With PBE, we obtain for Sr3BaF4Cl4 (I4mm) an average volume per atom of 21 Å³ per atom.
With PBEsol, we obtain for AlB2-type ZrB2 (at 2.5 GPa) an average volume per atom of 10 Å³ per atom. In experiments on ZrB2 (P6/mmm) at ambient pressure, the volume is 10.18 Å³/atom (diffraction).
Calculations on ScLiO2 (I41/amd) with r2SCAN yield an average volume per atom of 10 Å³ per atom.
With r2SCAN+U+rVV10, we obtain for NbMnF8 (Cmmm) an average volume per atom of 12 Å³ per atom.
Calculations on AuPd2CuSn2 (P-3m1) with PET-MAD-S 1.6 (machine-learned potential) yield an average volume per atom of 17 Å³ per atom.
Calculations on Co2BaO4 (C2) with r2SCAN+U yield an average volume per atom of 16 Å³ per atom.
With PBEsol, we obtain for CsI (Fm-3m) an average volume per atom of 56 Å³ per atom. Experiment gives CsI (Pm-3m) a volume of 47.62 Å³/atom (diffraction).
Calculations on InCu2Au (P3m1) with PBEsol yield an average volume per atom of 16 Å³ per atom.